| compound | space group | case | experimental value | method | remark | computed band gap [eV] |
|---|---|---|---|---|---|---|
| palladium diselenide | Pnnm | - | PdSe2 (layered pentagonal, Pbca): band gap = 0.5 eV (optical transmission and reflection) | HSE06 | - | 0.00 |
| Na2CaRuCl8 | P2/m | - | - | HSE06 | - | 2.03 |
| CsRbK2OI2 | I4mm | - | - | HSE06 | - | 2.57 |
| Ca5Al2Si3O14 | C2/c | - | - | r2SCAN | - | 5.57 |
| (0 0 1) Hf5Ru6Sn surface | Immm | 13.6 Å film | - | r2SCAN | - | 0.00 |
| Cd3Hg2S4Se | R3m | - | - | mBJ | - | 1.26 |
| Ag3(AsO4)2 | P-1 | - | - | HSE06 | - | 0.00 |
| K4GaBr5 | I4 | - | - | MN12-SX | - | 4.15 |
| Cs3(SH)S | P21/c | - | - | HSE06 | - | 2.82 |
| C16H22O10Pb2 | P-1 | - | - | HSE06 | - | 4.53 |
| Ba3Fe3N5 | P-1 | - | - | HSE06 | - | 0.40 |
| NiCoO2 | R-3m | - | - | HSE06 | - | 3.65 |
| La4PdO8 | Cmmm | - | - | r²SCAN+rVV10 | - | 1.65 |
| SnPb4SeTe4 | C2/m | -1% uniaxial strain along [001] | - | r2SCAN | - | 0.65 |
| Ni3SnN | Pm-3m | - | - | HSE06 | - | 0.00 |
| BaIr2Sb2 | I4/mmm | - | - | WC | - | 0.00 |
| 10H-zinc monosulfide | - | +2.25% shear strain between [11-20] and [1-100] | unstrained ZnS (β (cubic)): band gap = 3.6 eV (direct) | PBE0 | doubtful: the k-mesh, or the interpolation on it, may be too coarse | 4.05 |
| Rb4Au2ICl | P2/m | - | - | HSE06 | - | 3.28 |
| LiTlMoF6 | C2 | - | - | r²SCAN+U | - | 2.01 |
| HfSn2S5Se | P3m1 | - | - | HSE06+D3(BJ) | - | 1.39 |
| K2EuBe2F8 | R-3m | - | - | HSE06 | - | 3.79 |
| RhNi4 | I4/mmm | -2% biaxial strain in the (001) plane | - | r2SCAN | - | 0.00 |
| AuIn4Sb | R-3m | - | - | HSE12s | - | 0.00 |
| Li6PdH8 | Fm-3m | - | - | HSE06 | - | 0.00 |
| Rh2ZnIn2 | Immm | - | - | r2SCAN | - | 0.00 |
| orthorhombic tridymite (SiO2) | C2221 | -0.5% biaxial strain in the (001) plane | unstrained SiO2 (amorphous): band gap = 8.9 eV (approximate) | PBEsol+D3(BJ) | - | 5.65 |
| Cs2NdHoO4 | P-3m1 | - | - | r2SCAN | 4f levels left out | 3.30 |
| BaCu2GeS4 | I222 | - | BaCu2GeS4 (P3121): band gap = 2.47 eV (powder) | r2SCAN | - | 0.90 |
| Ti4C2GeCd | P-6m2 | - | - | SCAN | - | 0.00 |
| ZnWO4 | P2/c | - | - | HSE06 | - | 4.39 |
| Pb2MnTeO6 | Fm-3m | - | - | HSE06 | - | 2.42 |
| Pb4Sn2S3Se3 | Cm | -0.5% biaxial strain in the (100) plane | - | MS-PBEl | - | 0.34 |